Simulation summary

When YAB (YAl3(BO3)4) (R32) is calculated with LDA, the atomic volume is 8.7 Å³/atom. As measured, it has a volume of 9.02 Å³/atom (diffraction).